Computed values

| formula | space group | system | method | remark | result | experiment |
|---|---|---|---|---|---|---|
| La2NiP2 | I4/mmm | (100)-plane biaxial strain: -1.5% | CHGNet 0.3.0 (machine-learned potential) | without LO-TO splitting | highest-frequency Γ mode without LO–TO splitting 360 cm-1 | - |
| ScAlSi | Cmcm | - | DFT (r2SCAN) | - | Sc 3d PDOS at EF (states/eV/Sc atom) 0.49; Al 3p PDOS at EF (states/eV/Al atom) 0.092; Si 3p PDOS at EF (states/eV/Si atom) 0.20 | - |
| MgCoNi14 | Amm2 | - | DFT (r2SCAN) | - | formation energy per atom 0.0 eV atom⁻¹ | - |
| KFeNpN3 | P-1 | - | r²SCAN shifted to the HSE06 gap | - | calculated excess of the optical onset over the energy gap 0.00 eV; ideal PCE at 0.5 μm absorber thickness (direct transitions only) 31.2 % | - |
| orthorhombic BaGeO3(001) with a hexagonal C(0001) overlayer | - | - | r²SCAN+rVV10 | this method failed a lab check: work of separation | work of separation 0.34 J m-2 | - |
| In5As2Sb3 | Cm | (010) surface, 4.5 Å film | DFT (PBEsol) | - | VBM depth below vacuum 4.9 eV | - |
| Ta3Mo5 | Imm2 | at 8 GPa | DFT (r2SCAN) | - | a-axis length 3.168 Å; b-axis lattice constant 4.473 Å; length of lattice vector c 17.95 Å; ρ 13.35 g/cc; average distance from each atom to its closest neighbor 2.709 Å; min. Ta–1NN distance 2.695 Å | - |
| MgSi | Cmcm | - | DFT (r2SCAN) | - | K0 68 GPa | - |
| Sr8GaSn2 | C2/m | - | DFT (r2SCAN) | - | occupation n_4s per Ga atom 1.7; occupied Ga 4s band centre relative to EF -5.72 eV; occupation n_4p per Ga atom 3.5; occupied Ga 4p band centre relative to EF -1.03 eV; occupation n_5s per Sn atom 1.7; occupied Sn 5s band centre relative to EF -7.09 eV | - |
| Li3Mg2PaSe6 | C2/m | - | hybrid DFT (HSE06) | - | calculated minimum direct band gap 2.81 eV; calculated fundamental gap including spin–orbit effects 2.61 eV; calculated direct band gap with SOC 2.64 eV | - |
| Ta2NbCN2 | Cm | - | DFT (PBEsol) | - | density of states within about 0.4 eV of the Fermi energy 0.409 states/eV per atom | - |
| Sr2LaFe3O9 | P-3m1 | - | hybrid DFT (HSE06) | - | size of the largest magnetic moment inside any iron atomic sphere 3.79 Bohr magnetons | Sr2LaFe3O9 (P-3c1): ordered moment 3.28 μB (for Fe, 5 K, neutron powder diffraction) |
| GdTi2Ir2 | I4/mmm | - | DFT (PBEsol) | - | atomic volume 19 Å³/atom | - |
| CsPrS2 | R-3m | - | r²SCAN and r²SCAN+rVV10 | - | electronic part of the relative permittivity (εel) 4.65; phonon contribution to the static permittivity 7.81; index of refraction (n) 2.16; birefringence 0.183; normal-incidence reflectivity from ε∞ 0.134; electronic dipole polarizability 16.5 Å³ per formula unit | - |
| Mn(NH3)2Cl2 | C2/m | - | r²SCAN+U+rVV10 | - | occupation n_3d per Mn atom 5.2; occupied Mn 3d band center relative to the valence band maximum -2.88 eV; occupation n_2p per N atom 4.4; occupied N 2p band center relative to the valence band maximum -5.98 eV; occupation n_1s per H atom 0.4; occupied H 1s band center relative to the valence band maximum -7.28 eV | - |
| monolayer PtS2 on Ca2N | - | - | r²SCAN+rVV10 | the sheet didn't stay whole | unrelaxed W_sep 2.34 J m-2; vertical separation dz at the interface 2.23 Å; work function Φ of the contact 3.61 eV; vacuum-level shift ΔE_vac upon sheet adsorption 1.45 eV | - |
| Ba3In2P4 | C2/c | P on In's site | r²SCAN+rVV10 with HSE06 band edges | - | (2+/0) transition level above the valence band 0.53 eV; (2+/0) transition level below the conduction band 1.29 eV; (0/2-) transition level above the valence band 1.37 eV; (0/2-) transition level below the conduction band 0.45 eV | - |
| ZrGa | I41/amd | - | DFT (r2SCAN) | - | lattice vibrational free energy at 50 K 31 meV per atom; lattice vibrational free energy at 100 K 28 meV per atom; lattice vibrational free energy at 200 K 10 meV per atom; lattice vibrational free energy at 298 K -18 meV per atom; lattice vibrational free energy at 600 K -148 meV per atom; lattice vibrational free energy at 1000 K -380 meV per atom | - |
| Ba8Bi4O17 | Cm | - | DFT (r2SCAN) | - | electron DOS mass mde 2.3 mₑ; Nc at 300 K 8.6e+19 cm⁻³; splitting between the lowest and second-lowest conduction bands 0.66 eV; effective mass of holes 1.4 mₑ; hole density-of-states effective mass 1.6 mₑ; NV (300 K) 5.1e+19 cm⁻³ | - |
| TiPt6Zn5 | C2/m | - | DFT (r2SCAN) | - | DOS at the Fermi level 0.24 per eV per atom | - |
| Pt3Ge | C2/m | (11-1) surface, ending in Pt over PtGe | DFT (r2SCAN) | - | work function Φ 5.3 eV | - |
| TaPt5 | Cmmm | - | DFT (r2SCAN) | - | intensity reflection coefficient at 450 nm 63 %; intensity reflection coefficient at 550 nm 58 %; intensity reflection coefficient at 633 nm 62 %; intensity reflection coefficient at 650 nm 61 % | - |
| InAlGa2P2Sb2 | P1 | - | hybrid DFT (HSE06) | doubtful: it includes the strain energy of another functional's geometry | excess enthalpy over a mechanical mixture of C2 InGa3P2Sb2 and C2 InAl3P2Sb2 0.990 meV per atom | - |
| SrMn(SeO4)2 | R-3 | - | r²SCAN+U | - | maximum phonon wavenumber 913 cm-1; zone-center wavenumber νLO of the highest longitudinal mode 908 cm-1; centroid of the phonon DOS 371 cm-1; Debye temperature ΘD based on the mean phonon frequency ⟨ω⟩ 711 K; largest phonon DOS gap 362 cm-1; ZPVE 68.9 meV per atom | - |
| TiO | P-62m | - | DFT (r2SCAN) | - | ρ 5.17 g/cc; formation energy with respect to competing phases -70 meV per atom; cohesive energy 6.55 eV atom⁻¹; Fermi-level density of states 0.09 per eV per atom | TiO (cubic, Fm-3m): density 4.95 g/cm³ (298 K); TiO (phase not stated): cohesive energy 6.44 eV per atom |
| scheelite-type BaWO4 | - | - | B3LYP, of the electrons alone, at long wavelengths | - | birefringence 0.005; index of refraction (n) 1.752 | refractive index 1.84 |
| Ti3W(PO4)6 | R3 | Ti vacancy, site 3a at 0 0 0.22 | r²SCAN with HSE06 band edges | further charges may be stable | no. of unpaired electrons for defect charge -4 0.00 | - |
| AgAuZn | P-6m2 | - | DFT (r2SCAN) | - | DOS at the Fermi level 0.27 per eV per atom | - |
| LaYZr2O7 | Imma | electrons | r²SCAN + SOC | - | thermoelectric power at 300 K and a carrier density of 1e+18 cm⁻³ -472 uV/K; thermoelectric power at 300 K and a carrier density of 1e+19 cm⁻³ -278 uV/K; thermoelectric power at 300 K and a carrier density of 1e+20 cm⁻³ -110 uV/K; thermoelectric power at 300 K and a carrier density of 1e+21 cm⁻³ -28 uV/K | - |
| a-Al0.67Si0.27Zr0.06Ox | - | - | r²SCAN+rVV10 | a learned potential made the glass; this method failed its lab check; its conductivities tend to be low | harmonic (Allen-Feldman) thermal conductivity at 100 K 0.475 W m-1 K-1; harmonic (Allen-Feldman) thermal conductivity at 150 K 0.731 W m-1 K-1; harmonic (Allen-Feldman) thermal conductivity at 200 K 0.926 W m-1 K-1; harmonic (Allen-Feldman) thermal conductivity at 250 K 1.07 W m-1 K-1; harmonic (Allen-Feldman) thermal conductivity at 400 K 1.32 W m-1 K-1; harmonic (Allen-Feldman) thermal conductivity at 500 K 1.40 W m-1 K-1 | - |
| SrCuF4(001) surface | I4/mcm | half a layer of Cu termination above 2 F, from the bulk band edges | DFT (r2SCAN) | - | surface electron affinity (EA) 5.3 eV | - |
| Y6PdSi2 | P-62m | - | DFT (r2SCAN) | - | ε1 at 633 nm 2.2; imaginary dielectric function ε2(633 nm) 12 | - |